PET-OMat-S (machine-learned potential) predicts that MgGd2FeO6 (C2/m) (pressurized to 6 GPa) has a V/N of 10.9 Å³ per atom.

vdW-DF3-opt1 predicts that Na2LiRhH6 (Fm-3m) has a V/N of 9.3 Å³ per atom.

r²SCAN+SOC gives Au2B2S2TeSe (C2) a V/N of 18.9 Å³ per atom.

r2SCAN meta-GGA predicts that PdMoO4 (Pc) has a V/N of 11.2 Å³ per atom.

DFT-LDA gives ZnGaAlS2O2 (C2) ((001)-plane biaxial strain: -1%) a V/N of 15.5 Å³ per atom.

r²SCAN+U predicts that BaFe2(PO4)2 (P3121) has a V/N of 15.3 Å³ per atom.

MACE-MPA-0+D3(BJ) (machine-learned potential) gives CaCdOSe (P63mc) a V/N of 20.7 Å³ per atom.

r²SCAN+rVV10 predicts that BiP2O6F (P-1) has a V/N of 13.1 Å³ per atom.

r²SCAN+D3(BJ)-ATM gives C6H7N3OS (P21/c) (pressurized to 1 GPa) a V/N of 9.7 Å³ per atom. When C6H7N3OS (P21/c) at ambient pressure is measured, the volume is 9.96 Å³/atom (294 K, diffraction).

r2SCAN meta-GGA gives Na4Sc3RuO8 (R-3m) a V/N of 11.4 Å³ per atom.

r2SCAN meta-GGA gives Ac3O4I (P4/mmm) a V/N of 23.2 Å³ per atom.

r2SCAN meta-GGA gives Cu3Ag7 (Cm) a V/N of 15.6 Å³ per atom.

r2SCAN meta-GGA predicts that ZnAuF6 (R-3) has a V/N of 12.9 Å³ per atom.

MACE-MPA-0 (machine-learned potential) predicts that Ag2O3 (Fdd2) ((100)-plane biaxial strain: -3%) has a V/N of 12.9 Å³ per atom. When unstrained Ag2O3 (Fdd2) is measured, the volume is 12.36 Å³/atom (diffraction).

r2SCAN meta-GGA predicts that SrCaGa (C2/m) has a V/N of 33.5 Å³ per atom.

r²SCAN+U+rVV10 gives Ag2CoCl4 (I-42m) a V/N of 24.2 Å³ per atom.